Calculated properties

Formula; Symmetry; System; experiment; Method; Remark; Result
CdGa3; Cmmm; -1% uniaxial strain along [010]; -; r2SCAN; -; volume per atom 19.0 Å³ per atom
ZnBa3O4; No. 11; bands: hse06, direction: fastest, kelvin: 300, field: 20, length: 50; -; ensemble Monte Carlo (on r2SCAN's valleys corrected by HSE06); -; "electron ⟨v⟩ over the first 50 nm travelled at F = 20 kV/cm 0.15 10⁷ cm/s; MC-simulated electron mobility μ_n along the applied field 85 cm2/V·s"
SnPbMg2Te4; No. 10; -; -; PBEsol; -; "Voigt–Reuss–Hill shear modulus 24.56 GPa; modulus of elasticity (Hill average) 62.88 GPa; ν (Hill average) 0.280; longitudinal wave velocity of the polycrystalline aggregate 3.573 km s⁻¹; polycrystalline transverse sound velocity 1.974 km s⁻¹; Debye temperature (elastic) 212.8 K"
Mg2CuAgSb2; I-4c2; -; -; r2SCAN+rVV10; -; volume per atom 20.7 Å³ per atom
TiMnCo; Imma; -; -; r2SCAN; -; "3d orbital population per Ti atom (occupied states) 2.9; occupied Ti 3d band center relative to the Fermi level -1.94 eV; 3d orbital population per Mn atom (occupied states) 5.8; occupied Mn 3d band center relative to the Fermi level -2.45 eV; 3d orbital population per Co atom (occupied states) 7.8; occupied Co 3d band center relative to the Fermi level -2.59 eV"
K3ClBr2; No. 164; under 0.5 GPa pressure; -; PBEsol; -; volume per atom 32.6 Å³ per atom
GaCa2Se4; No. 14; -; -; PET-OMat-S (machine-learned potential); -; "Voigt–Reuss–Hill shear modulus 16.44 GPa; modulus of elasticity (Hill average) 41.50 GPa; ν (Hill average) 0.262; longitudinal wave velocity of the polycrystalline aggregate 3.505 km s⁻¹; polycrystalline transverse sound velocity 1.990 km s⁻¹; Debye temperature (elastic) 220.6 K"
CdBa2B2O6; No. 12; -; -; HSE03; -; computed E_g (direct) 4.721 eV
AlAg2BS4; No. 82; -; -; HSE06; -; computed energy gap 3.23 eV
(100) antiperovskite Co4N surface; -; top layer 2 Co, then Co2N and, on the other side, top layer Co2N, then 2 Co; -; r2SCAN; -; "average surface energy 1.82 J/m2; mean direction-averaged surface stress (tensile positive) 2.5 N/m"
Au2Pt2Sc5; No. 64; -; -; r2SCAN; -; "mean Bader effective charge Q_B of Sc 1.61 e; mean Bader effective charge Q_B of Pt -2.12 e; mean Bader effective charge Q_B of Au -1.92 e"
Au3Tm3Sb4; No. 220; -; -; r2SCAN; -; "averaged Tm self-IFC 77 N/m; averaged Au self-IFC 117 N/m; averaged Sb self-IFC 120 N/m"
Cu3BaSbO5; No. 13; -; -; r2SCAN; -; magnetic moment per atom 0.00 μB per atom
URb2Si4O12; No. 2; T = 300 K; -; r2SCAN; -; "lattice contribution to the thermal conductivity 0.77 W/(m K); lattice thermal conductivity κ_l in the absence of isotopic disorder 0.77 W/(m K); lattice thermal conductivity at a grain size of 100 nm 0.76 W/(m K); lattice heat diffusivity 0.43 mm²/s; heat capacity at constant volume (C_v) 1.80 MJ/(m³ K)"
Pt4Cu; No. 69; -; -; WC; -; average DOS within approximately ±0.4 eV of the Fermi level 1.293 states/eV per atom
CaN2Cl2; No. 12; (001)-plane biaxial strain: +1.6%; -; r2SCAN+D3(BJ); -; "energy relative to the unstrained structure 1.473 meV per atom; average of the two in-plane principal stresses (tension taken as positive) 0.550 GPa"
CdCs2GeCl6; No. 225; -; -; r2SCAN+rVV10; -; computed E_g^dir 2.94 eV
Ti2BaP2; No. 139; -; -; PBEsol; -; volume per atom 21.2 Å³ per atom
Ag2PO3F; No. 15; -; -; r2SCAN; -; "44 component of the elastic stiffness tensor in Voigt notation 7.3 GPa; 55 component of the elastic stiffness tensor in Voigt notation 9.8 GPa; 66 component of the elastic stiffness tensor in Voigt notation 12.1 GPa; 15 component of the elastic stiffness tensor in Voigt notation 2.0 GPa; 25 component of the elastic stiffness tensor in Voigt notation -0.7 GPa; 35 component of the elastic stiffness tensor in Voigt notation 0.7 GPa"
Al5La3O12; No. 230; -; -; HSE06; -; "computed E_g^dir 5.24 eV; density ρ 5.21 g/cc; energy above the convex hull of competing phases 55 meV per atom"
CsAgFeCl6; C2; -; -; r2SCAN+U+rVV10; -; computed energy gap 0.62 eV
CrCs3F7; No. 55; -; -; r2SCAN+U; -; "mean Bader effective charge Q_B of Cs 0.93 e; mean Bader effective charge Q_B of Cr 2.32 e; mean Bader effective charge Q_B of F -0.73 e"
VBaN2; No. 64; -; -; r2SCAN+rVV10; -; "density ρ 5.50 g/cc; energy above the convex hull of competing phases 35 meV per atom; cohesive energy of the solid 5.52 eV per atom"
rock-salt VN; No. 225; -; band gap 0 eV (NaCl type, a metal, no gap); BLYP; -; computed energy gap 0.00 eV
barytocalcite Ba0.5Ca0.5CO3; -; Li-on-Ca substitution; -; DD-RSH-CAM; further charges may be stable; "trap level E_t − E_v (-/0) 2.13 eV; trap depth E_c − E_t (-/0) 7.31 eV"
(100) Si-I surface; -; -; -; the study of adsorption in HSE06+D4 (starting from r2SCAN's structures); -; energy of adsorption of hydrogen from D4-corrected HSE06 -0.87 eV
Li3HoSb2; P-3m1; O on Sb's site, in the growth that favours it most; -; r2SCAN with HSE06 band edges; -; midgap formation energy 2.30 eV
Al3Zr2C4; No. 194; -; -; r2SCAN; -; "plasma frequency 3.79 eV; v_F,rms 7.96 ×10⁵ m/s; resistivity–mean free path product (ρλ) 27.2 ×10⁻¹⁶ Ω m²; ω_p,min 0.67 eV; maximum plasma energy ħω_p 4.62 eV; ρλ product along the best axis 18.4 ×10⁻¹⁶ Ω m²"
C18H16N4O2; No. 2; under 2 GPa pressure; C18H16N4O2 (P-1): a = 5.416, b = 7.29, c = 10.426 Å (single crystal, 293 K, single-crystal X-ray diffraction, on the paper's own axes); r2SCAN+D3(BJ); doubtful; c-axis length 9.907 Å
CoLuC2; No. 38; +2.25% shear, axes [001] and [010]; -; PET-OMat-S (machine-learned potential); -; "energy relative to the unstrained structure 2.598 meV per atom; τ_shear 3.254 GPa"
V2BaTeO8; No. 14; H in an interstitial position; -; r2SCAN with HSE06 band edges; -; "number of unpaired electrons per defect of charge +1 0.00; number of unpaired electrons per defect of charge 0 1; number of unpaired electrons per defect of charge -1 0.00"
ZnAu6Pd5; No. 65; -; -; r2SCAN; -; DOS at E_F with SOC 0.38 per eV per atom